DFT results

Within DFT-r2SCAN, Hf3Ru4Zn in R-3m (+3% biaxial strain in the (0001) plane, other dimensions held) (remark: doubtful) is found to have an energy relative to the unstrained cell of 38.93 meV/atom. Cs2AgAuCl2Br4 in I4/mmm was studied in DFT-PBEsol, where its energy of formation equals -1.09 eV per atom. Within r2SCAN+rVV10 with HSE06 band edges, an indium-on-cadmium substitution (InCd) in ordered Mg0.75Cd0.25Te in P-43m (at the chemical potential limit most favorable to the defect) is found to have a formation energy with Fermi level at valence band top (charge +1) of -1.18 eV and a formation energy with Fermi level at valence band top (charge -1) of 3.21 eV. Sc2HfTl in P4/mmm was studied in DFT-HSE06, where its energy of formation equals -0.18 eV per atom. Within DFT-HSE06, YAuOS in P222_1 is found to have a calculated least direct gap of 2.99 eV, a calculated band gap with spin-orbit coupling of 2.85 eV and a calculated least direct gap with spin-orbit coupling of 2.85 eV. Within r2SCAN+U, Sr2Ca2Co3FeO12 in Pm is found to have a site moments (Fe) of 3.42 μB. Within r2SCAN+rVV10, C4H16In2N2S7Sb2 in C2/c is found to have a bulk modulus of 16 GPa. Y6Rh5In in Immm was studied in DFT-r2SCAN, where its mean Bader charge (Y) equals 1.60 e, its mean Bader charge (Rh) equals -1.72 e and its mean Bader charge (In) equals -0.97 e. Mg3Ag5 in Cmmm was studied in DFT-r2SCAN, where its reflectance (450 nm) equals 74 %, its reflectance (550 nm) equals 66 %, its reflectance (633 nm) equals 79 % and its reflectance (650 nm) equals 83 %. Within DFT-HSE06, MgCd3Zn2Se6 in P3m1 is found to have an energy of formation of -0.89 eV per atom. Ca6Ir5Al7 in P6_3/mcm was studied in DFT-r2SCAN, where its resistivity times mean free path along worst axis equals 25.7 ×10⁻¹⁶ Ω m². RbClF2 in R-3m was studied in DFT-PBEsol, where its energy of formation equals -1.74 eV per atom. A small hole polaron in chalcopyrite BeSiN2 was studied in DFT-r2SCAN, where its trapping energy equals 0.14 eV, its level above valence band equals 1.08 eV and its distortion energy equals 0.94 eV. TiAl3(112) (I4/mmm)/RbLuSe2(10-14) (R-3m) was studied in r2SCAN+rVV10 (remark: this method failed a lab check: work of separation), where its work of separation equals 0.67 J/m². Cu3Au-type Mn3Rh was studied in DFT-r2SCAN, where its bulk modulus equals 127 GPa. I-42d MgGeAs2(100) on C2/m Al2O3(100) was studied in r2SCAN+rVV10, where its work of separation equals 0.478 J/m², its shortest distance across equals 2.02 Å and its interface dipole equals 0.192 eV. Nb2NiSi2 in Immm was studied in DFT-PBEsol, where its lowest optical phonon at the zone centre (negative if imaginary) equals 122.2 cm⁻¹. Mg3VO4 in Pm-3m was studied in r2SCAN+U, where its energy of formation equals -2.80 eV per atom. ordered AlP0.4Sb0.6 in C2 was studied in DFT-r2SCAN, where its calculated band gap equals 1.45 eV. Within DFT-r2SCAN, NaIn(TeO3)2 in Pbca is found to have an energy above hull of 0.0 meV/atom, a cohesive energy of 3.96 eV/atom, a density of 5.37 g/cm³ and a formation energy with spin-orbit coupling of -1.447 eV/atom. Within DFT (LDA), La2YCu3O6 in C2/m is found to have a highest zone-centre vibration of the computed cell of 681.8 cm⁻¹ and an energy of mixing from LaCuO2 and YCuO2 in the R-3m structure of 9.388 meV/atom. Within r2SCAN shifted to the HSE06 gap, LaNb(PO4)2(SO4) in Cc is found to have a refractive index at long wavelengths of 1.71, an electronic permittivity of 2.91, a refractive index at 589 nm of 1.74, a birefringence at long wavelengths of 0.032, a birefringence at 589 nm of 0.040 and a Abbe number of 26. Within r2SCAN+SOC, electrons in C6H16O4SSn in P-1 is found to have a Seebeck coefficient at 900 K (doping 1e+18 per cm³) of -619 μV/K, a Seebeck coefficient at 900 K (doping 1e+19 per cm³) of -421 μV/K, a Seebeck coefficient at 900 K (doping 1e+20 per cm³) of -227 μV/K and a Seebeck coefficient at 900 K (doping 1e+21 per cm³) of -51 μV/K. 1T-SnSe2 in P-3m1 was studied in r2SCAN+rVV10, where its highest phonon frequency equals 260 cm-1, its highest longitudinal phonon frequency at gamma equals 259 cm-1, its mean phonon frequency equals 138 cm-1, its Debye temperature of the mean phonon frequency equals 265 K, its widest phonon gap equals 0 cm-1 and its zero point energy equals 25.7 meV/atom. Experiment gives it a Debye temperature of 180 K (1T, CdI2-type, powder, calorimetric, low-temperature heat capacity).